With r2SCAN, we obtain for Zr₅RhZn₄ intermetallic in P4/mmm, No. 123 a volume per atom of 18 Å³ per atom. With r2SCAN+rVV10, we obtain for Tl₄OTe in P2₁/m, No. 11 a DOS at the Fermi level (SOC included) of 0.02 per eV per atom. With r2SCAN+U+rVV10 shifted to the HSE06 gap, we obtain for the thallium manganese indium chloride Tl₂MnIn₂Cl₆ in C2/m, No. 12 a static index of refraction (electronic only) of 2.08, an ε_∞ of 4.34, a refractive index at 589 nm of 2.20, a double refraction at long wavelengths of 0.110, a Δn at 589 nm of 0.168 and a direct absorption edge (α = 1 μm⁻¹) of 3.02 eV. With HSEsol, we obtain for YAM (Y₄Al₂O₉) a calculated minimum direct band gap of 6.02 eV, a calculated density of 4.63 g/cc and a decomposition energy (negative if stable) of 39 meV atom⁻¹. Experiment gives Y4Al2O9 (P21/c) a density of 4.497 g/cm³ (ceramic, 99.5% dense, spark plasma sintered at 1800 C, Archimedes). Calculations on Cs(H₃PO₄)(H₂PO₄) in P2₁/c, No. 14 with r2SCAN yield a band gap pressure coefficient of 230 meV/GPa, a calculated band gap volume deformation potential of -3.71 eV, a calculated direct-gap volume deformation potential a_V of -3.99 eV and a bulk modulus (K) of 16.1 GPa. Calculations on Sc₆PdGa₃ intermetallic in P2₁/m, No. 11 with r2SCAN yield a volume magnetization μ_0M of 0.093 T and a spin polarization at E_F of 7 %. With LDA, we obtain for PbFCl-type LaSeF in P4/nmm (remark: doubtful) a mean clamped-ion dielectric constant of 6.713 and a zero-frequency electronic refractive index (directional average) of 2.591. With r2SCAN, we obtain for Y₄IrCu₃ intermetallic in Pmm2, No. 25 an average volume of yttrium atoms by Bader partitioning of 17.0 Å^3, an average volume of iridium atoms by Bader partitioning of 30.6 Å^3 and an average volume of copper atoms by Bader partitioning of 24.5 Å^3. With r2SCAN+rVV10 with HSE06 band edges, we obtain for a N-on-Te substitution (N(Te)) in Sc₂TeS₂ in Immm, No. 71 a (0/1-) acceptor level above the valence band of 0.01 eV and a (0/1-) acceptor level below the conduction band of 1.52 eV. Calculations on the vanadium cobalt nickel silicide V₂CoNiSi₂ in P4̄m2, No. 115 (+0.5% isotropic strain within the (001) plane) with PBEsol yield a unit-cell edge length a of 3.836 Å, a unit-cell parameter c of 5.377 Å, a calculated density of 5.785 g/cc, an average nearest-neighbor distance ⟨d_NN⟩ of 2.325 Å, a distance from cobalt to the closest atom in its first coordination shell of 2.316 Å and a longest Co–neighbour distance in the first coordination sphere of 2.350 Å. With r2SCAN, we obtain for Ca4Ag2Ge in R-3m a bulk modulus of 34 GPa. Calculations on CdTl₂SnPo₄ in I4̄2m, No. 121 with HSE06 yield a calculated E_gap of 0.3 eV. With HSE12, we obtain for the cadmium selenide CdSe in Fm3̄m, No. 225 (+2% biaxial (001) strain at constant perpendicular cell length) (remark: doubtful) a calculated E_gap of 0.7 eV. Experimentally, unstrained CdSe (P63mc) has a band gap of 1.7 eV (bulk). With r2SCAN, we obtain for Zr2Mo3Ir in P63/mmc a V_zz at the Zr nucleus of -1.55 ×10²¹ V/m², a η_Q(Zr) of 0.00, an unsigned quadrupole coupling constant (QCC) of Zr of 6.58 MHz, a highest zero-field quadrupole resonance frequency of the Zr nuclei of 1.97 MHz, a V_zz at the Mo nucleus of -7.63 ×10²¹ V/m² and a η_Q(Mo) of 0.10. With vdW-DF-cx, we obtain for Y₃Ga₅O₁₂ garnet a volume per atom of 12 Å³ per atom. In the lab, it shows a volume of 11.55 Å³/atom (diffraction). Calculations on the barium magnesium palladium germanide Ba₂MgPd₄Ge₃ in P4̄m2, No. 115 with r2SCAN yield a ρ × λ (worst axis) of 26.8 ×10⁻¹⁶ Ω m². With r2SCAN+U, we obtain for tavorite LiFe(SO₄)F an elastic stiffness constant C11 of 121 GPa, an elastic stiffness constant C12 of 53.2 GPa, an elastic stiffness constant C13 of 34.8 GPa, an elastic stiffness constant C22 of 97.9 GPa, an elastic stiffness constant C23 of 48.2 GPa and an elastic stiffness constant C33 of 83.0 GPa. Calculations on Rb₃Sr(BO₃)₂ in P3̄m1, No. 164 with r2SCAN yield a calculated E_gap of 0.0 eV. With r2SCAN, we obtain for BiRu2O7 in I212121 a net spin moment of 0.0 Bohr magnetons per atom. Calculations on HgP2 in R3m with r2SCAN+rVV10 and r2SCAN yield a band center of the strongest IR absorption of 25 1/cm, a highest infrared intensity among the vibrational modes of 2.24 km/mol, a total intensity of the IR-active modes of 5.30 km/mol and a highest polar LO phonon frequency of 539 1/cm. Calculations on HfAuAl in P-6m2 with HSE06 yield a calculated E_gap of 0.0 eV. Calculations on NiIn(BO₃)₂ in P1̄, No. 2 with r2SCAN+U yield a Néel transition temperature of 9.6 K, a T_MF of 17 K, a Weiss temperature of -15 K, a magnon bandwidth W of 11 meV, a maximum magnon propagation speed of 4.6 km s⁻¹ and a lowest magnon velocity of 1.0 km s⁻¹. With MS2, we obtain for CuPt-ordered Ga₀.₅Al₀.₅As in R3m, No. 160 (0.5 GPa) a calculated E_gap of 1.3 eV. Calculations on Sc₂GeS₄ in Pnma, No. 62 with r2SCAN yield a number of 3d electrons per scandium atom in filled states of 1.6, a number of 4s electrons per germanium atom in filled states of 1.9, a DOS-weighted average of E − E_VBM over occupied Ge 4s states of -6.33 eV, a number of 4p electrons per germanium atom in filled states of 1.7, a number of 3p electrons per sulfur atom in filled states of 4.7 and a DOS-weighted average of E − E_VBM over occupied S 3p states of -2.53 eV. With r2SCAN+rVV10, we obtain for GeTeSe in P1, No. 1 (for T = 600 K) a κ_L along a in a single 100 nm grain of 1.9 W m⁻¹ K⁻¹, a b-axis κ_ph within one 100 nm crystallite of 0.65 W m⁻¹ K⁻¹ and a lattice contribution to the thermal conductivity along c within one grain of size 100 nm of 0.33 W m⁻¹ K⁻¹. Calculations on ordered ZrGa₀.₅Al₁.₅ in R3̄m, No. 166 with r2SCAN yield an imaginary dielectric function ε_2 (interband only) at 0.5 eV of 59, an imaginary dielectric function ε_2 (interband only) at 0.75 eV of 39, an imaginary dielectric function ε_2 (interband only) at 1 eV of 34, an imaginary dielectric function ε_2 (interband only) at 1.25 eV of 31, an imaginary dielectric function ε_2 (interband only) at 1.5 eV of 35 and an imaginary dielectric function ε_2 (interband only) at 2 eV of 30. Calculations on Cs₂S₂O₃·H₂O in C2/m, No. 12 with r2SCAN yield an electron effective mass m* of 6.40 m0. With DD-RSH-CAM, we obtain for an O-site vacancy (V(O)) in melilite-type Sr₂ZnSi₂O₇ (Wyckoff position 4e at (0.36, 0.86, 0.74)) (remark: further charges may be stable) a (2+/0) transition level above the valence band of 4.68 eV and a (2+/0) transition level below the conduction band of 3.49 eV. Calculations on GeO₂ in P3̄m1, No. 164 with r2SCAN+rVV10 yield a bulk modulus of 85 GPa. Measurements on GeO2 (amorphous) find a bulk modulus of 24 GPa (adiabatic). Calculations on the scandium nitride Sc₆N₅ in C2/m, No. 12 with r2SCAN yield a bulk modulus of 175 GPa. With r2SCAN, we obtain for Nb₄C₂P in Cmcm, No. 63 a volume per atom of 13 Å³ per atom. Calculations on the rubidium barium hydride Rb₂BaH₄ in I4̄2d, No. 122 with r2SCAN yield an electron effective mass m* of 1.10 m0.